First-principles data

Within HSE06, GaSiSbN4 [R3] is found to have a density of 3.873 g/cm3, a mean NN distance of 1.744 angstrom, a lattice parameter a of 5.273 angstrom, a lattice constant c of 14.72 angstrom and an average distance from the Ga site to its 3 nearest neighbors of 1.829 angstrom.
non-crystalline Al$_{0.5}$Si$_{0.5}$O$_{1.126}$N$_{0.416}$ was studied in a learned potential, where its density equals 2.767 g/cm3, its number density n equals 82.451 atoms/nm³ and its cation coordination number (average) equals 4.146.
NiPd$_{4}$O$_{5}$ [Ama2] was studied in r²SCAN+U, where its density equals 7.70 g/cm3.
non-crystalline 77.3ZrO$_{2}$–16Bi$_{2}$O$_{3}$–3.7Nb$_{2}$O$_{5}$–3.1Ta$_{2}$O$_{5}$ (mol%) was studied in r²SCAN+rVV10 (remark: a learned potential made the glass), where its density equals 6.523 g/cm3, its Young's modulus equals 109.706 GPa, its avg. CN of cations equals 6.194, its average nearest-neighbor bond length equals 2.166 angstrom and its E$_{form}$ equals -3.043 eV per atom.
Ge$_{2}$Te$_{3}$ [P$\bar{3}$m1] was studied in rev-vdW-DF2, where its density equals 6.36 g/cm3, its energy relative to competing phases equals 50 meV atom⁻¹ and its electronic DOS g(E$_{F}$) equals 0.46 per eV per atom.
a-Fe$_{56}$Co$_{19}$B$_{15}$W$_{10}$ was studied in r2SCAN (remark: a learned potential made the glass), where its density equals 9.29 g/cm3.
Experimentally, CoO (phase not stated) has a density of 6.45 g/cm³ (cubic). CoO [P63/mmc] was studied in r²SCAN+U, where its density equals 6.40 g/cm3 and its energy relative to competing phases equals 106 meV atom⁻¹.
Within a learned potential, non-crystalline Si$_{0.42}$Y$_{0.4}$La$_{0.18}$O$_{1.202}$N$_{0.339}$ is found to have a density of 4.555 g/cm3, a number density n of 72.320 atoms/nm³ and a cation coordination number (average) of 5.614.
TiFe$_{2}$Ni [P4/mmm] was studied in r2SCAN, where its density equals 7.43 g/cm3.
non-crystalline As$_{18}$P$_{9}$Se$_{52}$Te$_{21}$ was studied in r²SCAN+rVV10 (remark: a learned potential made the glass), where its density equals 4.60 g/cm3.
When Zn3N2 (cubic D5_3 type, Ia-3) is measured, the density is 6.22 g/cm³. Zn$_{3}$N$_{2}$ [C2/m] was studied in r2SCAN, where its density equals 6.756 g/cm3, its mean NN distance equals 2.036 angstrom, its lattice parameter a equals 13.47 angstrom, its b-axis lattice constant equals 3.183 angstrom, its lattice constant c equals 7.910 angstrom and its conventional-cell β equals 102.9 °.
In experiments on C10H8I2N2Pd (C2/c), a = 17.232, b = 9.827, c = 7.687 Å (single crystal, 293 K, single-crystal X-ray diffraction, on the paper's own axes). Within r²SCAN+rVV10, C$_{10}$H$_{8}$I$_{2}$N$_{2}$Pd [C2/c] is found to have a density of 2.970 g/cm3, a mean NN distance of 1.304 angstrom, a lattice parameter a of 16.99 angstrom, a b-axis lattice constant of 9.814 angstrom, a lattice constant c of 7.345 angstrom and a conventional-cell β of 109.4 °.
Measurements on Al2O3 (C2/m) find a density of 3.56 g/cm³ (θ, 293 K) and a = 11.86, c = 5.63 Å (powder, X-ray diffraction, on the paper's own axes). Within r2SCAN, θ-Al$_{2}$O$_{3}$ [C2/m] is found to have a density of 3.616 g/cm3, a mean NN distance of 1.786 angstrom, a lattice parameter a of 11.81 angstrom, a b-axis lattice constant of 2.909 angstrom, a lattice constant c of 5.620 angstrom and a conventional-cell β of 104.1 °.
Within r2SCAN, Sr$_{4}$O$_{3}$ [C2/m] is found to have a density of 4.31 g/cm3, an energy relative to competing phases of 41 meV atom⁻¹, a cohesive energy per atom of 4.75 eV per atom and an electronic DOS g(E$_{F}$) of 0.07 per eV per atom.
Within r²SCAN+rVV10, AgBOS [P21] is found to have a density of 4.42 g/cm3, an energy relative to competing phases of 105 meV atom⁻¹ and a cohesive energy per atom of 4.95 eV per atom.
Within r2SCAN, Al$_{4}$NAs$_{2}$P [I$\bar{4}$] is found to have a density of 3.428 g/cm3, a mean NN distance of 2.127 angstrom, a lattice parameter a of 5.308 angstrom, a lattice constant c of 10.41 angstrom and an average distance from the P site to its 4 nearest neighbors of 2.352 angstrom.